With r2SCAN meta-GGA, we obtain for La2Pd3Zn4Al (P-4m2) an energy of formation of -0.6 eV per atom. Calculations on a random alloy of Pt0.733Ag0.267S (P42/mmc) with r2SCAN meta-GGA yield an energy of formation of -0.4 eV per atom. Calculations on marcasite-type OsSb2 with BLYP yield an energy of formation of 0.1 eV per atom. As measured, it has a formation enthalpy of -22.2 kJ/mol (powder, high-temperature direct synthesis calorimetry). With r2SCAN meta-GGA, we obtain for Cu7Al (Fm-3m) an energy of formation of -0.1 eV per atom.